Simulation summary

crystal & symmetry & case & functional & remark & result & expt. \\
\hline
Sr$_{4}$As$_{3}$ & I-43d & - & GGA-PBEsol & doubtful & average DOS within approximately ±0.4 eV of the Fermi level 0.597 states/eV per atom & - \\
Cu3Au-type HfRh$_{3}$ & - & -3.6% biaxial strain in the (001) plane, other dimensions held & GGA-PBE & - & average DOS within approximately ±0.2 eV of the Fermi level 0.781 states/eV per atom; average Fermi velocity 4.783 10⁵ m/s & - \\
PbGeClF3 & P3m1 & - & r2SCAN+rVV10 & - & enthalpy of formation -2.09 eV/atom & - \\
Sr$_{2}$BiVO$_{6}$ & Cmc2$_{1}$ & - & DD-r2SCANH with spin-orbit coupling & - & difference between the lowest direct and fundamental band gaps (E$_{dir}$ − E$_{g}$) in DD-r2SCANH 0.01 eV & - \\
Rb$_{3}$LiBe$_{4}$As$_{4}$ & P2$_{1}$/m & - & HSE & - & calculated E$_{g}$ 1.16 eV & - \\
Ti5ON4 & R-3m & - & r²SCAN & - & calculated density 5.41 g/cm3; decomposition energy ΔE$_{d}$ (compound minus competing phases) 29 meV per atom; cohesive energy E$_{c}$ 6.63 eV/atom; density of states at the Fermi energy 0.48 per eV per atom & - \\
BeP2O6 & Cc & - & r2SCAN+rVV10 & - & lowest zone-centre optical mode frequency 61 cm^-1; ω$_{max}$(Γ) with LO–TO splitting 1359 cm^-1 & - \\
RbMnO$_{2}$ & P2$_{1}$/m & - & r2SCAN+U+rVV10 & - & calculated density 4.66 g/cm3 & - \\
MgGeN$_{2}$ & R3m & - & HSE & - & calculated E$_{g}$ 1.28 eV & MgGeN2 (Pna21): band gap = 4.28 eV (film, optical transmittance) \\
scheelite ScVO$_{4}$ & - & - & HSE & - & calculated E$_{g}$ (direct) 3.98 eV & ScVO4 (I41/amd): optical gap = 3.49 eV (77 K, lowest band of the luminescence excitation spectrum) \\
CaF2 & Fm-3m & at 10 GPa & GLLB-SC & - & orientationally averaged effective hole mass (harmonic average) 2.255 mₑ & - \\
Ga$_{3}$Al & Cm & - & r²SCAN & - & calculated density 5.08 g/cm3; decomposition energy ΔE$_{d}$ (compound minus competing phases) 28 meV per atom; cohesive energy E$_{c}$ 3.00 eV/atom; density of states at the Fermi energy 0.13 per eV per atom & - \\
WHfN$_{2}$ & P-6m2 & - & RPBE & - & average DOS within approximately ±0.2 eV of the Fermi level 0.144 states/eV per atom & - \\
B2 YAu & - & - & GGA-PBEsol & - & average volume per atom 22.4 Å³/atom & volume = 22.54 Å³/atom (diffraction) \\
Mg$_{2}$TaO$_{3}$(BO$_{3}$) & Cmcm & - & r²SCAN & - & ion-clamped dielectric constant (r²SCAN) 3.53 & - \\
InGaS3 & Cmc21 & P on S's site & r2SCAN+rVV10 & - & room-temperature spectral width of the acceptor emission 0.38 eV; total Huang-Rhys (HR) factor of the defect centre 18.9 & - \\
SrRhPt2Si2 & Cmmm & - & r²SCAN & - & magnetic moment per atom 0.00 μ_B/atom & - \\
AlPN$_{2}$ & C2/m & 2D form, 1 layer & PW91 & - & surface electron affinity χ 4.27 eV & - \\
Rb2KAs & Fm-3m & - & r2SCAN+rVV10 & - & total (electronic + ionic) dielectric constant 19.0 & - \\
Sb$_{2}$SeS$_{2}$ & Pnma & - & DD-RSH-CAM with spin-orbit coupling & - & calculated DD-RSH-CAM minimum direct gap minus fundamental gap 0.09 eV & - \\
BeHBO$_{3}$ & P2$_{1}$ & - & r²SCAN & - & average volume per atom 7.0 Å³/atom & - \\
Sc$_{3}$Zr$_{2}$Si$_{3}$ & P6$_{3}$/mcm & - & r²SCAN & - & magnetic moment per atom 0.00 μ_B/atom & - \\
GaAl$_{2}$N$_{3}$ & P3m1 & - & HSE & - & calculated minimum vertical band gap 4.314 eV & GaAl2N3 (alloy, P63mc): band gap = 4.87 eV (film, optical transmittance and reflectance) \\
YPt3 & P63/mmc & - & r²SCAN & - & average volume per atom 17.3 Å³/atom & YPt3 (Pm-3m): volume = 16.84 Å³/atom (diffraction) \\